DFT results

According to r2SCAN+U, PrFeGe2O7 (P21/c) has a principal component of the electric field gradient at the iron site of 5.57 ×10²¹ V/m² and an EFG asymmetry parameter η at the Fe site of 0.45.

According to DFT-r2SCAN, Lu (lutetium) (P63/mmc, #194) has a net magnetization of 0.6 μB/atom.

According to r2SCAN+rVV10, BaPtSb2 (Cmcm) has an interband ε2 averaged over 800–2500 nm of 25.

According to DFT-r2SCAN, TlSr11Te12O48 (P2, #3) has a net magnetization of 0.0 μB/atom.

According to MACE-MPA-0 (machine-learned potential), NbCr4Mo2 (R-3m, #166) has a formation energy per atom of 0.1 eV per atom.

At the DFT-r2SCAN level, BaAg2SiF8 (P2/m, #10) shows an electronic part of the relative permittivity (εel) of 2.38, a lattice contribution to the static dielectric constant of 5.83, a n of 1.54, a birefringence of 0.026, an optical reflectivity at photon energies below Eg of 0.046 and an αel of 13.4 Å³ per formula unit.

At the DFT-r2SCAN level, NaNiO2 (sodium nickel oxide) (P21/c, #14) (shear strain of +1.5% between the [100] and [010] directions) shows a net magnetization of 0.2 μB/atom.

According to DFT-r2SCAN, mullite-type Al5O6(BO3) has a static relative permittivity of 6.

At the r2SCAN+rVV10 level, ZrS2 (zirconium disulfide) (R-3m, #166) shows a one-dimensional rms displacement of Zr atoms at 0 K of 0.043 Å and a one-dimensional rms displacement of S atoms at 0 K of 0.051 Å.

At the r2SCAN+D3 level, orthorhombic iridium monosilicide shows a lattice parameter a of 5.527 Å, a b of 3.223 Å and a unit cell dimension c of 6.256 Å. Measurements on IrSi (Pnma) find a = 5.558, b = 3.211, c = 6.273 Å (diffraction, on the paper's own axes).

According to r2SCAN+rVV10 with HSE06 band edges, a bilayer with GeI2 on top of Bi2Te3 (remark: this method failed a lab check: barrier for holes) has a valence band discontinuity ΔEv (positive if higher in Bi2Te3) of 0.647 eV.

According to DFT-r2SCAN, AgIrF6 (C2/m) has a hull distance of 12 meV atom⁻¹, a cohesive energy of 3.50 eV per atom, a density of 5.72 g/cm³ and a spin-orbit-corrected formation energy per atom of -1.620 eV per atom.